DFT results

r2SCAN+rVV10 run on BF4Li in I41/amd, #141 finished: cell volume per atom = 9 Å³ per atom [measured: BF4Li (P3121): volume = 12.67 Å³/atom (200 K, diffraction)]
r2SCAN meta-GGA run on ClDyO3Ti in C2/m, #12 finished: cell volume per atom = 15 Å³ per atom
rev-vdW-DF2 run on Br6HfTl2 in P4/mnc, #128 finished: cell volume per atom = 32 Å³ per atom
DFT (PBE) run on ordered Mg0.5Zn0.5Se in R-3m, #166, under uniaxial strain of -1.2% in the [0001] direction finished: cell volume per atom = 20 Å³ per atom
bond-order (force field) run on Cd4Te3Se in Cm finished: cell volume per atom = 32 Å³ per atom
DFT (PBE) run on EuGe in P4/mmm finished: cell volume per atom = 25 Å³ per atom
AM05 run on LiNaNbS6Ta in R3, #146 finished: cell volume per atom = 21 Å³ per atom
r2SCAN+rVV10 run on KLi4Br5 in R-3m finished: cell volume per atom = 23 Å³ per atom
rev-vdW-DF2 run on PdBr4 in P2/c finished: cell volume per atom = 27 Å³ per atom
r2SCAN meta-GGA run on Co2O3 in R-3c finished: cell volume per atom = 8 Å³ per atom
PET-OMat-S (machine-learned potential) run on rutile O2Sn, (001)-plane biaxial strain: +1.5% finished: cell volume per atom = 13 Å³ per atom [measured: unstrained O2Sn (P42/mnm): volume = 11.92 Å³/atom (diffraction)]
rev-vdW-DF2 run on Cs2I9Ta3 in C2/m, #12 finished: cell volume per atom = 38 Å³ per atom
r2SCAN+rVV10 run on BiBr3Rb4 in I41/acd, #142 finished: cell volume per atom = 41 Å³ per atom
r2SCAN+U run on CdF4Fe in P2/c, #13 finished: cell volume per atom = 13 Å³ per atom
BEEF-vdW run on ordered Cs0.5Li1.5Bi in P63/mmc, #194 finished: cell volume per atom = 32 Å³ per atom
DFT (PBEsol) run on KScTe2 in R-3m finished: cell volume per atom = 31 Å³ per atom